First-principles data

Task: estimate the VASP (PBEsol) result for Ge grown at 800 °C and doped with Ga to 10^20.44 cm⁻³ (remark: in holes, at the solubility limit).
Answer: log10 of the doping limit in cm⁻³ 20.90

Task: estimate the GW (G0W0@PBEsol) result for Be2MgN2 (space group P-3m1) (pressurized to 4.5 GPa).
Answer: theoretical band-gap energy 5.73 eV

Q: What does DFT-r2SCAN give for TiHf3C3N (space group Pm-3m)?
A: The volume per atom is 11.7 Å³/atom.

Task: estimate the DFT-r2SCAN result for half-Heusler CoHfSb.
Answer: theoretical minimum direct band gap 2.04 eV

Task: estimate the PBE+D3(BJ) result for ZnMg2O3 (space group I4/mmm) (+0.75% (001) biaxial strain).
Answer: average electron effective mass 0.29 mₑ

Task: estimate the DFT-r2SCAN result for tetragonal tungsten bronze Nb5LaK2O15 (space group P4/mbm) (remark: without LO-TO splitting).
Answer: highest optical phonon frequency at Γ 926 cm-1

Q: What does DFT-HSE06 give for InNa2Br3 (space group Immm)?
A: The theoretical band-gap energy is 2.96 eV.

Q: What does DFT-r2SCAN give for Mo2CsSbO8 (space group Pcc2)?
A: The average electron effective mass is 3.97 mₑ.

Q: What does a learned potential, quasi-harmonic to first order, on a structure that the potential relaxed and DFT didn't give for Cu2BaSe2 (space group Pnma)?
A: The mean linear thermal expansivity at room temperature calculated with a machine-learned force field (MLFF) is 19.6 ×10⁻⁶ K⁻¹, the average Grüneisen parameter at room temperature from a machine-learning potential is 1.99, the thermal pressure coefficient αK_T at room temperature (MLIP) is 3.73 MPa/K, the linear thermal expansion coefficient along the a axis at room temperature from a machine-learning potential is 22.5 ×10⁻⁶ K⁻¹, the linear thermal expansion coefficient along the b axis at room temperature from a machine-learned potential is 21.3 ×10⁻⁶ K⁻¹ and the axial thermal expansivity (1/c)(dc/dT) at room temperature from an ML potential is 15.1 ×10⁻⁶ K⁻¹.
Measurements on it find a Grüneisen parameter of 2.03 (295 K, heat capacity with expansion and bulk modulus from synchrotron XRD).

Q: What does r2SCAN+rVV10 give for KSbSe2 (space group R-3m)?
A: The average electron effective mass is 0.21 mₑ.

Q: What does DFT-r2SCAN give for BaIr4Sb12 (space group Im-3)?
A: The volume per atom is 24.7 Å³/atom.

Task: estimate the DFT-PBEsol result for Ruddlesden-Popper SnBa2O4 (-1.5% (110) biaxial strain).
Answer: ε_s 19.0

Q: What does PBE+D3 give for α-quartz SiO2 (space group P3121) (+3% biaxial strain in the (0001) plane)?
A: The volume per atom is 12.7 Å³/atom.
In the lab, unstrained SiO2 (P3221) shows a volume of 12.54 Å³/atom (diffraction).

Task: estimate the DFT-r2SCAN result for BaNaP (space group P-62m).
Answer: theoretical density 3.72 g/cm^3, formation energy ΔE_cp relative to the most competing phases -72 meV/atom and cohesive energy 3.15 eV per atom

Q: What does DFT-PBEsol give for chalcopyrite-type LiPN2?
A: The a-axis lattice constant is 4.531 Å, the lattice parameter c is 7.258 Å, the theoretical density is 2.938 g/cm^3 and the mean NN distance is 1.754 Å.
Experiment gives LiPN2 (I-42d) a = 4.566, c = 7.145 Å (tetragonal).

Q: What does DFT-PBE give for WBi2O6 (space group Aea2)?
A: The heat of formation is -1.70 eV per atom.
Experimentally, WBi2O6 (Pca21) has a formation enthalpy of -1441 kJ/mol, or -1.659 eV/atom (oxide-melt solution calorimetry).